- Ta5Al4 (P63/mcm): r2SCAN CIELAB lightness L* 77, CIE 1976 a* coordinate 0.00, CIELAB yellow-blue coordinate b* 4, CIE 1976 a,b chroma 4
- TiO₂ (P6₂22, no. 180): HSE06 theoretical minimum direct band gap 5.199 eV; vs experiment: TiO2 (anatase, I41/amd): smallest direct gap = 3.98 eV (experiment quoted from earlier work)
- AgK₂As (Cmcm, no. 63), electrons: HSE06+SOC Seebeck coefficient α for a doping density of 1e+18/cm³ at 900 K -578 μV K⁻¹, Seebeck coefficient α for a doping density of 1e+19/cm³ at 900 K -382 μV K⁻¹, Seebeck coefficient α for a doping density of 1e+20/cm³ at 900 K -202 μV K⁻¹, Seebeck coefficient α for a doping density of 1e+21/cm³ at 900 K -90 μV K⁻¹
- ordered Cd₀.₀₆₂₅Zn₀.₉₃₇₅(0001) (P-6m2, no. 187): RPBE (remark: relaxed again to a c axis 8% longer than its try's) RPBE adsorption energy of H 0.73 eV
- SrZn(OH)₄·H₂O (P-1, no. 2), holes: HSE06+SOC (remark: The holes are so heavy that they may hop rather than move in bands, which the calculation assumes) Seebeck coefficient α for a doping density of 1e+18/cm³ at 900 K 856 μV K⁻¹, Seebeck coefficient α for a doping density of 1e+19/cm³ at 900 K 657 μV K⁻¹, Seebeck coefficient α for a doping density of 1e+20/cm³ at 900 K 459 μV K⁻¹, Seebeck coefficient α for a doping density of 1e+21/cm³ at 900 K 260 μV K⁻¹
- Ba2In2Sb2P (P-1): r2SCAN+rVV10 ε″ (interband, 3 eV) 12, ε″ (interband, 5 eV) 6.8
- MnCrHf (Pm, no. 6): r2SCAN Fermi-level density of states 0.63 per eV per atom
- La₂SrTe₂F₄ (I4/mmm, no. 139): HSE06 lowest optical phonon frequency at Γ (imaginary shown as negative) 62.49 1/cm
- Cu₃PSe₂S₂ (Pmn2₁, no. 31), H interstitial (Hᵢ): HSE06 (1+/1-) level relative to the valence band maximum 0.77 eV, (1+/1-) level's depth below the conduction band minimum 0.81 eV
- 15R-ZnS (R3m): r2SCAN a-axis lattice constant 3.808 Å, lattice parameter c 46.72 Å, ρ_calc 4.138 g/cm3, average nearest-neighbor distance 2.332 Å, shortest center-to-vertex distance in the S coordination polyhedron 2.332 Å, longest S bond length in the first coordination shell 2.338 Å; vs experiment: a = 3.822, c = 46.79 Å (15R, hexagonal axes); ZnS (phase not stated): density = 4.04 g/cm³
- IrBaAsO₆ (P312, no. 149): r2SCAN+rVV10 cell volume per atom 14.3 Å³/atom
- InAlAs₂ (001)/TaC interface: r2SCAN with HSE06 band edges (remark: this method failed a lab check: a barrier's change between two contacts on one III–V crystal; this method failed a lab check: a barrier's change between two nitrides or other such compounds on Si or Ge) Ec − EF at the interface 0.61 eV, EF − Ev at the interface 0.75 eV